Formula & Space group & Functional & Result & experimental value \\
\hline
ordered Sn0.5Ge0.5Te & R3m & HSE06 & theoretical minimum vertical gap between the valence and conduction bands 0.92 eV & - \\
VOs & Pm-3m & PBEsol & net magnetic moment μ 0.00 μ_B/atom & - \\
Na3ScBr6 & P-31c & r2SCAN & static relative permittivity 6.4 & - \\
hexagonal La2O3 & - & PBEsol & average volume per atom 16.0 Å³/atom & La2O3 (Ia-3): volume = 18.62 Å³/atom (diffraction) \\